First-principles data

[PET-OMAD-S (machine-learned potential)] A15 V3Pt: lowest q = 0 optical phonon frequency ν_opt (minus sign if imaginary) = 111.3 cm-1, α_V/3 (300 K) = 7.525 10⁻⁶/K, mode-averaged Grüneisen parameter at T = 300 K = 1.748, constant-pressure heat capacity (Cp) at 300 K = 93.36 J/(mol K), entropy at 298.15 K = 115.52 J/(mol K)
[PET-OMAD-S (machine-learned potential)] β-Mg3As2 [P-3m1]: lowest q = 0 optical phonon frequency ν_opt (minus sign if imaginary) = 109.2 cm-1, α_V/3 (300 K) = 17.74 10⁻⁶/K, CTE perpendicular to c at 300 K = 16.95 10⁻⁶/K, α_c at 300 K = 19.33 10⁻⁶/K, mode-averaged Grüneisen parameter at T = 300 K = 1.562, constant-pressure heat capacity (Cp) at 300 K = 118.85 J/(mol K)
[DFT (LDA)] AlB2-type HfB2 [P6/mmm], 10 GPa: lowest q = 0 optical phonon frequency ν_opt (minus sign if imaginary) = 479.1 cm-1, α_V/3 (300 K) = 3.841 10⁻⁶/K, CTE perpendicular to c at 300 K = 3.160 10⁻⁶/K, α_c at 300 K = 5.203 10⁻⁶/K, mode-averaged Grüneisen parameter at T = 300 K = 1.320, constant-pressure heat capacity (Cp) at 300 K = 46.29 J/(mol K); vs observed: HfB2 (P6/mmm) at ambient pressure: linear thermal expansion coefficient 6 10⁻⁶/K (ceramic, 298 to 373 K), linear thermal expansion coefficient 6.39 10⁻⁶/K (polycrystal, in the basal plane, 298 to 1023 K, high-temperature X-ray diffraction), linear thermal expansion coefficient 6.81 10⁻⁶/K (along c, 300 to 1000 K, X-ray diffraction), heat capacity 11.89 cal/(mol K) (293 K)
[PET-OMAD-S (machine-learned potential)] CaTiO3 [R-3]: lowest q = 0 optical phonon frequency ν_opt (minus sign if imaginary) = 178.9 cm-1, α_V/3 (300 K) = 7.578 10⁻⁶/K, mode-averaged Grüneisen parameter at T = 300 K = 1.175, constant-pressure heat capacity (Cp) at 300 K = 97.30 J/(mol K), entropy at 298.15 K = 90.15 J/(mol K); vs observed: CaTiO3 (Pnma): linear thermal expansion coefficient 13.04 10⁻⁶/K (298 to 773 K), standard entropy 93.7 J/(mol K) (298 K); CaTiO3 (orthorhombic perovskite, Pnma): Grüneisen parameter 1.7 (293 K); CaTiO3 (α): heat capacity 97.65 J/(mol K) (298 K)
[DFT-PBEsol] KYSe2 [R-3m]: lowest q = 0 optical phonon frequency ν_opt (minus sign if imaginary) = 101.2 cm-1, α_V/3 (300 K) = 16.45 10⁻⁶/K, CTE perpendicular to c at 300 K = 13.15 10⁻⁶/K, α_c at 300 K = 23.06 10⁻⁶/K, mode-averaged Grüneisen parameter at T = 300 K = 1.364, constant-pressure heat capacity (Cp) at 300 K = 98.32 J/(mol K)
[DFT-PBEsol] C54 TiSi2 [Fddd], at 8 GPa: lowest q = 0 optical phonon frequency ν_opt (minus sign if imaginary) = 201.7 cm-1, α_V/3 (300 K) = 7.050 10⁻⁶/K, mode-averaged Grüneisen parameter at T = 300 K = 1.470, constant-pressure heat capacity (Cp) at 300 K = 63.78 J/(mol K), entropy at 298.15 K = 56.85 J/(mol K); vs observed: TiSi2 (Fddd) at ambient pressure: heat capacity 65.49 J/(mol K) (298 K), standard entropy 61.1 J/(mol K) (298.15 K); TiSi2 (orthorhombic, Fddd) at ambient pressure: linear thermal expansion coefficient 10.4 10⁻⁶/K
[DFT-PBEsol] GaBP2 [P3m1]: lowest q = 0 optical phonon frequency ν_opt (minus sign if imaginary) = 115.0 cm-1, α_V/3 (300 K) = 4.137 10⁻⁶/K, CTE perpendicular to c at 300 K = 4.504 10⁻⁶/K, α_c at 300 K = 3.404 10⁻⁶/K, mode-averaged Grüneisen parameter at T = 300 K = 0.669, constant-pressure heat capacity (Cp) at 300 K = 77.04 J/(mol K)
[PET-OMAD-S (machine-learned potential)] L12 Pd3Sn: lowest q = 0 optical phonon frequency ν_opt (minus sign if imaginary) = 114.2 cm-1, α_V/3 (300 K) = 12.97 10⁻⁶/K, mode-averaged Grüneisen parameter at T = 300 K = 2.490, constant-pressure heat capacity (Cp) at 300 K = 99.04 J/(mol K), entropy at 298.15 K = 152.32 J/(mol K); vs observed: linear thermal expansion coefficient 12.8 10⁻⁶/K (293 K)
[PET-OMAD-S (machine-learned potential)] FeSi-type RuSi [P213]: lowest q = 0 optical phonon frequency ν_opt (minus sign if imaginary) = 138.1 cm-1, α_V/3 (300 K) = 5.650 10⁻⁶/K, mode-averaged Grüneisen parameter at T = 300 K = 1.212, constant-pressure heat capacity (Cp) at 300 K = 43.88 J/(mol K), entropy at 298.15 K = 48.26 J/(mol K)
[PET-OMAD-S (machine-learned potential)] LiCu2Zn [Fm-3m]: lowest q = 0 optical phonon frequency ν_opt (minus sign if imaginary) = 130.6 cm-1, α_V/3 (300 K) = 21.52 10⁻⁶/K, mode-averaged Grüneisen parameter at T = 300 K = 1.924, constant-pressure heat capacity (Cp) at 300 K = 93.36 J/(mol K), entropy at 298.15 K = 127.96 J/(mol K)
[DFT-PBEsol] hcp Ti: lowest q = 0 optical phonon frequency ν_opt (minus sign if imaginary) = 126.5 cm-1, α_V/3 (300 K) = 7.444 10⁻⁶/K, mode-averaged Grüneisen parameter at T = 300 K = 1.104, constant-pressure heat capacity (Cp) at 300 K = 24.31 J/(mol K), entropy at 298.15 K = 31.73 J/(mol K); vs observed: linear thermal expansion coefficient 8.6 10⁻⁶/K (polycrystal, 298 K, CRC Handbook value), Grüneisen parameter 1.09, heat capacity 25.06 J/(mol K) (hexagonal, 298 K), standard entropy 30.6 J/(mol K) (298 K)
[PET-OMAD-S (machine-learned potential)] ZrGeO4 [I41/a]: lowest q = 0 optical phonon frequency ν_opt (minus sign if imaginary) = 158.4 cm-1, α_V/3 (300 K) = 4.936 10⁻⁶/K, mode-averaged Grüneisen parameter at T = 300 K = 1.099, constant-pressure heat capacity (Cp) at 300 K = 109.50 J/(mol K), entropy at 298.15 K = 97.20 J/(mol K)
[PET-OMAD-S (machine-learned potential)] Ga2AsN [P-4m2]: lowest q = 0 optical phonon frequency ν_opt (minus sign if imaginary) = 109.3 cm-1, α_V/3 (300 K) = 9.701 10⁻⁶/K, CTE perpendicular to c at 300 K = -8.127 10⁻⁶/K, α_c at 300 K = 45.36 10⁻⁶/K, mode-averaged Grüneisen parameter at T = 300 K = 1.393, constant-pressure heat capacity (Cp) at 300 K = 87.08 J/(mol K)
[DFT-PBEsol] rutile OsO2: lowest q = 0 optical phonon frequency ν_opt (minus sign if imaginary) = 153.4 cm-1, α_V/3 (300 K) = 2.362 10⁻⁶/K, mode-averaged Grüneisen parameter at T = 300 K = 0.763, constant-pressure heat capacity (Cp) at 300 K = 54.60 J/(mol K), entropy at 298.15 K = 52.14 J/(mol K); vs observed: linear thermal expansion coefficient 0 10⁻⁶/K (rutile, along c, 298 K), heat capacity 57.09 J/(mol K) (tetragonal, 298 K), standard entropy 51.882 J/(mol K) (298 K)
[DFT-PBEsol] CaAgTeF [P4/nmm]: lowest q = 0 optical phonon frequency ν_opt (minus sign if imaginary) = 57.20 cm-1, mean clamped-ion dielectric constant = 7.314, α_V/3 (300 K) = 20.31 10⁻⁶/K, mode-averaged Grüneisen parameter at T = 300 K = 1.851, constant-pressure heat capacity (Cp) at 300 K = 98.28 J/(mol K), entropy at 298.15 K = 152.36 J/(mol K)
[PET-OMAD-S (machine-learned potential)] ZrSnS4 [I-4]: lowest q = 0 optical phonon frequency ν_opt (minus sign if imaginary) = 68.15 cm-1, α_V/3 (300 K) = 28.93 10⁻⁶/K, mode-averaged Grüneisen parameter at T = 300 K = 0.646, constant-pressure heat capacity (Cp) at 300 K = 137.82 J/(mol K), entropy at 298.15 K = 215.70 J/(mol K)
[DFT-PBEsol] iron pyrite (FeS2), 15 GPa: lowest q = 0 optical phonon frequency ν_opt (minus sign if imaginary) = 238.2 cm-1, α_V/3 (300 K) = 4.854 10⁻⁶/K, mode-averaged Grüneisen parameter at T = 300 K = 1.358, constant-pressure heat capacity (Cp) at 300 K = 57.69 J/(mol K), entropy at 298.15 K = 43.92 J/(mol K); vs observed: FeS2 (Pa-3) at ambient pressure: linear thermal expansion coefficient 8.9 10⁻⁶/K (320 K), Grüneisen parameter 1.47 (298 K, from measured expansion, compressibility, heat capacity); FeS2 (pyrite, Pa-3) at ambient pressure: heat capacity 61.74 J/(mol K) (powder, 293.71 K), standard entropy 52.9 J/(mol K) (298 K)
[DFT-PBEsol] half-Heusler HfNiSi: lowest q = 0 optical phonon frequency ν_opt (minus sign if imaginary) = 245.5 cm-1, α_V/3 (300 K) = 6.899 10⁻⁶/K, mode-averaged Grüneisen parameter at T = 300 K = 1.461, constant-pressure heat capacity (Cp) at 300 K = 67.71 J/(mol K), entropy at 298.15 K = 79.53 J/(mol K)
[DFT-PBEsol] GeSiO4 [I-4]: lowest q = 0 optical phonon frequency ν_opt (minus sign if imaginary) = 146.0 cm-1, α_V/3 (300 K) = 5.935 10⁻⁶/K, mode-averaged Grüneisen parameter at T = 300 K = 0.253, constant-pressure heat capacity (Cp) at 300 K = 98.40 J/(mol K), entropy at 298.15 K = 103.02 J/(mol K)
[DFT-PBEsol] calcite-type ZnCO3: lowest q = 0 optical phonon frequency ν_opt (minus sign if imaginary) = 150.5 cm-1, α_V/3 (300 K) = 10.90 10⁻⁶/K, mode-averaged Grüneisen parameter at T = 300 K = 1.460, constant-pressure heat capacity (Cp) at 300 K = 80.05 J/(mol K), entropy at 298.15 K = 80.85 J/(mol K); vs observed: linear thermal expansion coefficient 9.07 10⁻⁶/K (calcite type, in the basal plane, 298 K), heat capacity 80.1 J/(mol K) (smithsonite, 298 K), standard entropy 82.4 J/(mol K) (298 K)
[DFT-PBEsol] CuAuSn [I4/mmm]: lowest q = 0 optical phonon frequency ν_opt (minus sign if imaginary) = 36.79 cm-1, α_V/3 (300 K) = 19.30 10⁻⁶/K, mode-averaged Grüneisen parameter at T = 300 K = 2.720, constant-pressure heat capacity (Cp) at 300 K = 77.01 J/(mol K), entropy at 298.15 K = 135.78 J/(mol K)
[DFT-PBEsol] Al4As3Sb [P3m1]: lowest q = 0 optical phonon frequency ν_opt (minus sign if imaginary) = 44.59 cm-1, α_V/3 (300 K) = 3.451 10⁻⁶/K, CTE perpendicular to c at 300 K = 3.665 10⁻⁶/K, α_c at 300 K = 3.023 10⁻⁶/K, mode-averaged Grüneisen parameter at T = 300 K = 0.450, constant-pressure heat capacity (Cp) at 300 K = 178.72 J/(mol K)
[PET-OMAD-S (machine-learned potential)] In2GaN3 [P-3m1]: lowest q = 0 optical phonon frequency ν_opt (minus sign if imaginary) = 107.6 cm-1, α_V/3 (300 K) = 14.69 10⁻⁶/K, CTE perpendicular to c at 300 K = 15.12 10⁻⁶/K, α_c at 300 K = 13.82 10⁻⁶/K, mode-averaged Grüneisen parameter at T = 300 K = 2.621, constant-pressure heat capacity (Cp) at 300 K = 131.40 J/(mol K)
[PET-OMAD-S (machine-learned potential)] Co2ZrSi2 [I4/mmm]: lowest q = 0 optical phonon frequency ν_opt (minus sign if imaginary) = 171.1 cm-1, α_V/3 (300 K) = 8.536 10⁻⁶/K, mode-averaged Grüneisen parameter at T = 300 K = 1.738, constant-pressure heat capacity (Cp) at 300 K = 107.45 J/(mol K), entropy at 298.15 K = 113.65 J/(mol K)